We ran r²SCAN on Sc3FeRu4 (space group P4/mmm) and found that its K_0 is 164 GPa.
When the Sr2TiTaO6 (100) surface (space group I4/m) is calculated with r²SCAN+D3, the WF is 2.68 eV.
When ZrCoNiSi2 (space group I-4m2) (+1% uniaxial strain along [001]) is calculated with r²SCAN, the lowest q = 0 optical phonon frequency ν_opt (minus sign if imaginary) is 163.4 cm⁻¹.
Experiment gives Ga2O3 (C2/m) a bulk modulus of 202 GPa (β). When monoclinic Ga2O3 is calculated with vdW-DF2, the K_0 is 140 GPa.
When YFeC2 (space group Cc) is calculated with r²SCAN, the K_0 is 162 GPa.
We ran r²SCAN on the RhGa8 (110) surface (space group I4/mcm) and found that its surface formation energy is 0.76 J m-2.
When BeHg4Se5 (space group I-4) is calculated with PET-OMAD-S+D3(BJ) (machine-learned potential), the lowest q = 0 optical phonon frequency ν_opt (minus sign if imaginary) is 23.78 cm⁻¹.
When NASICON-type NaSn2(PO4)3 (space group R-3) is calculated with r²SCAN, the Pugh's ductility index (B/G) is 1.32, the longitudinal speed of sound is 5.73 km s⁻¹, the v_t is 3.52 km s⁻¹, the average acoustic velocity is 3.88 km s⁻¹, the Debye temperature θ_D is 488 K and the theoretical minimum κ_L is 1.3 W/(m K).
When Ca2AlMoO6 (space group P21/c) is calculated with r²SCAN+U, the m_e* is 1.90 m₀.
When Ta2V2WMn (space group P4mm) is calculated with PET-OMat-S (machine-learned potential), the G_H is 66.09 GPa, the E_VRH is 179.4 GPa, the C11 is 332.3 GPa, the C12 is 150.1 GPa, the C13 is 154.6 GPa and the C33 is 307.3 GPa.
When Zr12InAl3 (space group P4/mmm) is calculated with r²SCAN, the V_zz(In) is 1.46 ×10²¹ V/m², the electric field gradient asymmetry η at the indium nucleus is 0.00, the In quadrupolar coupling magnitude is 27.2 MHz and the frequency of the uppermost In NQR line is 4.53 MHz.
We ran HSE on SrCu2In5 (space group C2/m) and found that its mean atomic volume is 23.3 Å³/atom.
Experimentally, CeVO4 (kusuite, tetragonal, I41/amd) has a density of 4.76 g/cm³. We ran r²SCAN on CeVO4 (space group C2/m) and found that its calculated density is 5.24 g/cc, its E_compound − E_competing phases is 167 meV/atom and its E_coh per atom is 6.42 eV/atom.
We ran HSE on the InZnVF6 (11-20) surface (space group P312) (film 10.7 angstroms in thickness) and found that its VBM depth below vacuum is 6.94 eV.
We ran r²SCAN on LaMg8Zn4 (space group I4/mmm) and found that its CIELAB lightness is 90, its CIELAB a* is 1, its colour coordinate b* is 1 and its CIE 1976 a,b chroma is 2.
As measured, AgNCO (R-3) has a volume of 16.27 Å³/atom (diffraction). We ran r²SCAN on trigonal silver fulminate (AgNCO) (space group R-3) and found that its mean atomic volume is 16.5 Å³/atom.
We ran GGA-PBEsol on Li2CdSiS2Se2 (space group Fmm2) and found that its static dielectric constant κ is 8.3.
When the LaGeS3 (10-2) surface (space group P21/c) (S termination above La, from the bulk band edges) is calculated with HSE, the surface electron affinity (EA) is 2.66 eV.
We ran HSE06 + SOC on Ba3In2O5Te (space group P4/mmm) and found that its undoped electrical conductivity over relaxation time along the a axis at room temperature is 0.00054 ×10¹⁸ per Ω m s, its undoped electrical conductivity over relaxation time along the a axis at 600 K is 0.074 ×10¹⁸ per Ω m s, its undoped electrical conductivity over relaxation time along the a axis at 900 K is 0.49 ×10¹⁸ per Ω m s, its intrinsic σ/τ along c at room temperature is 0.00042 ×10¹⁸ per Ω m s, its intrinsic σ/τ along c at 600 K is 0.061 ×10¹⁸ per Ω m s and its intrinsic σ/τ along c at 900 K is 0.41 ×10¹⁸ per Ω m s.
When the point defect N_{Bi} in Sr3BiN (space group Pm-3m) (growth conditions giving the lowest defect formation energy) is calculated with r²SCAN+rVV10 with HSE06 band edges, the defect formation energy E^f for a mid-gap Fermi level is 2.31 eV.
We ran SevenNet-l3i5 (machine-learned potential) on Ti7Cr6 (space group R-3m) (remark: without LO-TO splitting) and found that its highest Γ-point phonon frequency is 370 cm⁻¹.
We ran r²SCAN on Ca5Zn2Al (space group I4/mcm) and found that its mean Bader effective charge Q_B of Ca is 1.26 e, its mean Bader effective charge Q_B of Zn is -1.67 e and its mean Bader effective charge Q_B of Al is -2.97 e.
When the point defect W_{Ga} in ZnInGaO4 (space group R3m) is calculated with r²SCAN with HSE06 band edges (remark: further charges may be stable), the lattice reorganization energy λ (h⁺ capture, initial q = +2) is 0.95 eV, the average phonon energy ⟨ħω⟩ for hole trapping at a defect of charge +2 is 80 meV, the lower bound on the HR factor for hole capture at charge +2 is 11.9 and the classical barrier height E_b for nonradiative h⁺ capture at q = +2 is 0.38 eV.
When chalcopyrite AgGaS2 (space group I-42d) is calculated with a model fitted to full electron-phonon transport (PBEsol, on bands fitted to HSE06's), the optimal orientation-averaged n-type S²σ from a model fitted to full e-ph matrix elements is 5.3 μW/(cm K²).